PBEsol gives rhombohedral Sc2TiB6 (scandium titanium boride) (space group R-3m, #166) an orientation-averaged linear thermal expansion coefficient α_L(300 K) of 5.363 10⁻⁶/K, a Grüneisen constant γ at room temperature of 1.258, a C_p at room temperature of 141.75 J/(mol K) and a third-law entropy at 298.15 K of 93.24 J/(mol K).
PET-OMAD-S (machine-learned potential) gives bcc Na (at 6 GPa) an orientation-averaged linear thermal expansion coefficient α_L(300 K) of 23.38 10⁻⁶/K, a Grüneisen constant γ at room temperature of 1.090, a C_p at room temperature of 24.59 J/(mol K) and a third-law entropy at 298.15 K of 39.28 J/(mol K). In the lab, Na (Im-3m) at ambient pressure shows a linear thermal expansion coefficient of 71 10⁻⁶/K (298 K, CRC Handbook value), a Grüneisen parameter of 1.25 (293 K, from expansion), a heat capacity of 28 J/(mol K) (273 to 373 K, mean over 0-100 C) and a standard entropy of 51.3 J/(mol K) (298.15 K, evaluated compilation).
PET-OMAD-S (machine-learned potential) gives cubic Y-Hg compound YHg (space group Pm-3m, #221) an orientation-averaged linear thermal expansion coefficient α_L(300 K) of 15.94 10⁻⁶/K, a Grüneisen constant γ at room temperature of 1.936, a C_p at room temperature of 50.44 J/(mol K) and a third-law entropy at 298.15 K of 100.46 J/(mol K).
PBEsol gives antifluorite Na2S (space group Fm-3m) an orientation-averaged linear thermal expansion coefficient α_L(300 K) of 24.98 10⁻⁶/K, a Grüneisen constant γ at room temperature of 1.317, a C_p at room temperature of 72.54 J/(mol K) and a third-law entropy at 298.15 K of 95.22 J/(mol K). In the lab, it shows a heat capacity of 79.45 J/(mol K) (298 K) and a standard entropy of 94.1 J/(mol K) (298 K).
PET-OMAD-S (machine-learned potential) gives cubic Ca4Te3Se (space group Pm-3m, #221) an orientation-averaged linear thermal expansion coefficient α_L(300 K) of 21.97 10⁻⁶/K, a Grüneisen constant γ at room temperature of 1.905, a C_p at room temperature of 199.60 J/(mol K) and a third-law entropy at 298.15 K of 317.68 J/(mol K).
PET-OMAD-S (machine-learned potential) gives cubic SrCa3F8 (strontium calcium fluoride) (space group Pm-3m, #221) an orientation-averaged linear thermal expansion coefficient α_L(300 K) of 19.73 10⁻⁶/K, a Grüneisen constant γ at room temperature of 1.844, a C_p at room temperature of 274.7 J/(mol K) and a third-law entropy at 298.15 K of 292.2 J/(mol K).
PET-OMAD-S (machine-learned potential) predicts that B2 MgAg (space group Pm-3m) has an orientation-averaged linear thermal expansion coefficient α_L(300 K) of 23.11 10⁻⁶/K, a Grüneisen constant γ at room temperature of 2.091, a C_p at room temperature of 49.32 J/(mol K) and a third-law entropy at 298.15 K of 75.38 J/(mol K). Measurements on it find a linear thermal expansion coefficient of 21 10⁻⁶/K (293 K) and a heat capacity of 48.8 J/(mol K) (290 to 373 K, mean over 17-100 C).
PBEsol predicts that B2 MgAu (space group Pm-3m) has an orientation-averaged linear thermal expansion coefficient α_L(300 K) of 19.03 10⁻⁶/K, a Grüneisen constant γ at room temperature of 2.334, a C_p at room temperature of 49.46 J/(mol K) and a third-law entropy at 298.15 K of 80.34 J/(mol K). In the lab, it shows a heat capacity of 49.8 J/(mol K) (290 to 373 K, mean over 17-100 C).